Within DFT (r2SCAN), Hf6CoSb2 in P-62m is found to have a shear modulus of 78.6 GPa, a Young's modulus E of 197 GPa, a Poisson's ratio of 0.25, a volumetric mass density of 12.4 g/cm^3, a bulk modulus of 133 GPa and an elastic anisotropy (universal index) of 0.13. Within DFT (r2SCAN), Ba3Y2H12 in P4/mbm is found to have a shear modulus of 20 GPa and a Young's modulus E of 50 GPa. Within DFT (r2SCAN), Co3Ni in P63/mmc is found to have a shear modulus of 114 GPa and a Young's modulus E of 293 GPa. Within DFT (r2SCAN), Sc3Zr2Sb3 in P63/mcm is found to have a shear modulus of 50.3 GPa, a Young's modulus E of 128 GPa, a Poisson's ratio of 0.27, a volumetric mass density of 6.20 g/cm^3, a bulk modulus of 93.3 GPa and an elastic anisotropy (universal index) of 0.20. Within DFT (r2SCAN), MgNi3Al9 in C2/m is found to have a shear modulus of 66.5 GPa, a Young's modulus E of 168 GPa, a Poisson's ratio of 0.26, a volumetric mass density of 3.90 g/cm^3, a bulk modulus of 117 GPa and an elastic anisotropy (universal index) of 0.11. Hf3CS3 in I4132 was studied in DFT (r2SCAN), where its shear modulus equals 88 GPa and its Young's modulus E equals 210 GPa. Within r2SCAN+rVV10, Li4LuMgP3 in R3m is found to have a shear modulus of 53 GPa and a Young's modulus E of 125 GPa. La2Ge2Bi in Cmmm was studied in r2SCAN+rVV10, where its shear modulus equals 20.5 GPa, its Young's modulus E equals 55.6 GPa, its Poisson's ratio equals 0.36, its volumetric mass density equals 7.78 g/cm^3, its bulk modulus equals 64.4 GPa and its elastic anisotropy (universal index) equals 5.0. Within DFT (r2SCAN), EuCoGe3 in I4mm is found to have a shear modulus of 51.6 GPa, a Young's modulus E of 131 GPa, a Poisson's ratio of 0.27, a volumetric mass density of 7.88 g/cm^3, a bulk modulus of 94.9 GPa and an elastic anisotropy (universal index) of 0.04. Experimentally, it has a bulk modulus of 75.6 GPa (BaNiSn3-type tetragonal, 300 K, synchrotron powder XRD). Within r2SCAN+rVV10, Sr5Sn2P6 in Pbam is found to have a shear modulus of 30.3 GPa, a Young's modulus E of 75.7 GPa, a Poisson's ratio of 0.25, a volumetric mass density of 4.11 g/cm^3, a bulk modulus of 50.1 GPa and an elastic anisotropy (universal index) of 0.31. Within DFT (r2SCAN), BaRh2P4 in I4/mmm is found to have a shear modulus of 57.5 GPa, a Young's modulus E of 149 GPa, a Poisson's ratio of 0.29, a volumetric mass density of 5.85 g/cm^3, a bulk modulus of 119 GPa and an elastic anisotropy (universal index) of 0.21. TiTa6Nb5 in Immm was studied in DFT (r2SCAN), where its shear modulus equals 50.0 GPa, its Young's modulus E equals 137 GPa, its Poisson's ratio equals 0.37, its volumetric mass density equals 12.3 g/cm^3, its bulk modulus equals 183 GPa and its elastic anisotropy (universal index) equals 0.03.